Computed values

With r2SCAN+rVV10, we obtain for Rb2TeO4 (space group P21/c, monoclinic) a formation energy from the elements of -1.6 eV/atom. Calculations on V7O13 (space group P1, triclinic) with r2SCAN+U yield a formation energy from the elements of -2.5 eV/atom. As measured, V7O13 (P-1) has a formation enthalpy of -4811.5 kJ/mol (298 K). Calculations on YIrAl4Ge2 (space group R-3m, rhombohedral) with r²SCAN yield a formation energy from the elements of -0.7 eV/atom. With GGA-PBEsol, we obtain for MoCu2 (space group Fd-3m, cubic) a formation energy from the elements of 0.2 eV/atom. With r2SCAN+rVV10, we obtain for Re4O9Cl8 (space group P-1, triclinic) a formation energy from the elements of -1.3 eV/atom. Calculations on CdPb2HgSTe3 (space group Pm) with r2SCAN-L yield a formation energy from the elements of -0.4 eV/atom. Calculations on Ni2TaGa (space group Fm-3m) with r²SCAN yield a formation energy from the elements of -0.4 eV/atom. Calculations on CaLa2Ag6 (space group P6/mmm, hexagonal) with r²SCAN yield a formation energy from the elements of -0.3 eV/atom. With GGA-PBEsol, we obtain for Mg2VN3 (space group Cmc21, orthorhombic) a formation energy from the elements of -1.0 eV/atom. With r2SCAN+rVV10, we obtain for Sr4BiTe3 (space group Pm-3m, cubic) a formation energy from the elements of -1.7 eV/atom. With AM05, we obtain for WHfO4 (space group P213, cubic) (remark: doubtful: it includes the strain energy of another functional's geometry) a formation energy from the elements of -2.2 eV/atom. With r2SCAN+rVV10, we obtain for La2(Te2O4)(SO4)2 (space group P21/c, monoclinic) a formation energy from the elements of -2.1 eV/atom. Calculations on Fe6CoPt2Ni (space group P4mm) with TM (remark: doubtful: it includes the strain energy of another functional's geometry) yield a formation energy from the elements of -0.1 eV/atom. With r2SCAN+rVV10, we obtain for Pt4Si (space group P4/nmm, tetragonal) a formation energy from the elements of -0.5 eV/atom. Calculations on Ba3Hf2O7 (space group I4/mmm, tetragonal) with r2SCAN+rVV10 yield a formation energy from the elements of -3.6 eV/atom. With r2SCAN+U, we obtain for Cu3VO3 (space group P-3) a formation energy from the elements of -1.2 eV/atom. Calculations on HfZrGe (space group P-62m, hexagonal) with r²SCAN yield a formation energy from the elements of -0.8 eV/atom. With r²SCAN, we obtain for CaAg7Zn5 (space group Imm2, orthorhombic) a formation energy from the elements of -0.1 eV/atom. With PET-OMAD-S (machine-learned potential), we obtain for Zr2PtPdSi2 (space group Pmn21, orthorhombic) a formation energy from the elements of -1.2 eV/atom. With r²SCAN, we obtain for Y2ZrRh3 (space group P-3m1) a formation energy from the elements of -0.9 eV/atom. Calculations on Zn4Cu4As3P (space group I4mm, tetragonal) with vdW-DF3-opt2 yield a formation energy from the elements of 0.0 eV/atom. With r²SCAN, we obtain for Hf2Mn3SiH3 (space group R3m, rhombohedral) a formation energy from the elements of -0.4 eV/atom. Calculations on Li2C2O4 (space group P21/c, monoclinic) with r²SCAN yield a formation energy from the elements of -1.7 eV/atom. In experiments on it, the formation enthalpy is -1375 kJ/mol (powder, 298.15 K, solution calorimetry). Calculations on As2TeO8 (space group Cc) with r2SCAN+rVV10 yield a formation energy from the elements of -1.1 eV/atom.